Calculated properties

We ran DFT (PBEsol) on W$_{3}$MoO$_{12}$ [Cm] (-2.4% uniaxial strain along [100]) and found that its volume is 13.9 A^3/atom.
We ran DFT-LDA on In$_{4}$P$_{3}$As [I$\bar{4}$2m] and found that its frequency of the lowest Γ-point optical mode (negative values denote imaginary frequencies) is 61.02 1/cm.
We ran DFT (r2SCAN) on Ba$_{2}$SiS$_{4}$ (barium orthothiosilicate) [Ama2] and found that its total magnetic moment per atom is 0.00 μB/atom.
When BaIr3B2 [P6/mmm] is calculated with DFT (PBE), the total magnetic moment per atom is 0.00 μB/atom.
We ran PBE+U on Li$_{7}$Fe$_{4}$VO$_{12}$ [C2] and found that its lattice constant a is 5.228 angstrom, its b-axis lattice constant is 8.694 angstrom, its cell parameter along the c axis is 9.606 angstrom and its lattice parameter β (conventional cell) is 98.10 degrees.
We ran r²SCAN+rVV10 on KBr$_{2}$Cl [P4/mmm] and found that its ΔE vs. competing phases is 66 meV atom⁻¹.
We ran DFT (r2SCAN) on GdWRu4Si3 [P4/nmm] and found that its density is 9.92 g cm⁻³, its ΔE vs. competing phases is 40 meV atom⁻¹, its atomisation energy per atom is 6.32 eV/atom and its total density of states (TDOS) at E$_{F}$ is 0.31 per eV per atom.
We ran DFT (r2SCAN) on Na$_{2}$MgP [P4/nmm] and found that its r2SCAN resistivity of a square wire of width 8 nm at 300 K is 36.5 uOhm cm.
We ran DFT (PBE) on Ti$_{2}$SiGeN$_{4}$O$_{2}$ [P1] (-0.5% biaxial strain in the (001) plane) and found that its conduction-band effective mass is 3.12 mₑ.
We ran DFT (PBEsol) on the MoTiC$_{2}$ (11$\bar{2}$0) surface [P$\bar{6}$m2] (3.6 Å film) and found that its calculated band gap E$_{g}$ is 0.00 eV.
We ran MACE-MPA-0 (machine-learned potential) on CsCl-type CaCd and found that its longitudinal sound velocity v$_{l}$ (polycrystalline) is 3.392 km/s, its transverse sound velocity v$_{t}$ of the polycrystalline aggregate is 2.003 km/s and its Debye temperature derived from elastic moduli is 216.0 K.
When KBiTi2O6 [Pmma] is calculated with DFT (r2SCAN), the formation energy is -2.68 eV/atom.
We ran r²SCAN+rVV10 on PbFCl-type CaBrF [P4/nmm] and found that its density is 3.89 g cm⁻³, its ΔE vs. competing phases is -42 meV atom⁻¹ and its atomisation energy per atom is 4.86 eV/atom.
We ran DFT (PBEsol) on argutite (germanium(IV) oxide) (+0.75% biaxial strain in the (001) plane) and found that its C$_{33}$ is 537.3 GPa, its C$_{44}$ is 135.8 GPa, its E$_{strained}$ − E$_{unstrained}$ is 1.079 meV atom⁻¹, its mean in-plane normal stress in the tension-positive convention is 2.534 GPa, its Poisson's ratio (Voigt–Reuss–Hill average) is 0.250 and its longitudinal sound velocity v$_{l}$ (polycrystalline) is 7.958 km/s. In the lab, unstrained GeO2 (P42/mnm) shows a C33 of 599.4 GPa (single crystal, ultrasonics). In the lab, unstrained GeO2 (rutile structure, P42/mnm) shows a C44 of 161.5 GPa (298 K). In the lab, unstrained GeO2 (rutile, P42/mnm) shows a Poisson's ratio of 0.256 (293 K, Hill average of single-crystal elastic constants, ultrasonic pulse) and a longitudinal speed of sound of 8.56 km/s (298 K).
We ran DFT (PBEsol) on Hf$_{2}$ZrNbN$_{4}$ [I$\bar{4}$m2] and found that its formation energy is -1.72 eV/atom.
We ran DFT (r2SCAN) on K2CdO2 [I4/mmm] and found that its formation energy is -1.24 eV/atom.
We ran DFT (r2SCAN) on ScRhP [P$\bar{6}$2m] and found that its density is 6.58 g cm⁻³, its ΔE vs. competing phases is 7 meV atom⁻¹, its atomisation energy per atom is 5.67 eV/atom and its total density of states (TDOS) at E$_{F}$ is 0.63 per eV per atom.
When Ag$_{3}$Sb [Cmcm] is calculated with DFT (r2SCAN), the density is 9.26 g cm⁻³, the ΔE vs. competing phases is 57 meV atom⁻¹, the atomisation energy per atom is 2.73 eV/atom and the total density of states (TDOS) at E$_{F}$ is 0.36 per eV per atom. In experiments on Ag3Sb (dyscrasite, Pmm2), the density is 9.75 g/cm³ (X-ray density from cell).
We ran SCAN on caesium silver antimony chloride double perovskite and found that its calculated band gap E$_{g}$ is 1.50 eV.
When Cr$_{2}$WMoO$_{8}$ [C2] is calculated with DFT (r2SCAN), the site magnetic moment (max.) is 2.95 Bohr magnetons, the μ$_{0M}$ is 0.00 T and the energy of the lowest non-ferromagnetic order relative to the ferromagnetic state is -23 meV per magnetic atom.
We ran DFT (r2SCAN) on RuCuAl$_{4}$ [I422] and found that its DOS within ~0.2 eV of E$_{F}$ is 0.459 states/eV per atom, its Drude plasma energy ħω_p averaged over directions is 5.921 eV, its ω$_{p}$ (basal plane) is 6.579 eV, its c-axis unscreened plasma energy is 4.312 eV, its (ρλ)_avg over directions is 9.664 10⁻¹⁶ Ω m² and its basal-plane resistivity scaling figure of merit (ρ$_{0λ}$) is 7.897 10⁻¹⁶ Ω m².
We ran r²SCAN+U+rVV10 on K$_{2}$FeBr$_{4}$ [I$\bar{4}$2m] (remark: the magnetic order is undecided) and found that its total magnetic moment per atom is 0.57 μB/atom.
When Ba$_{2}$N (dibarium nitride) [R$\bar{3}$m] is calculated with r²SCAN+rVV10, the calculated band gap E$_{g}$ is 0.00 eV. Experiment gives Ba2N (R-3m) a band gap of 0 eV (metallic, no gap).
When CsAu3 [R-3m] (wavelength: 633, thickness: 10) is calculated with PBEsol, from the optical spectrum, the free-carrier plasma frequency ω$_{p}$ is 6.08 eV.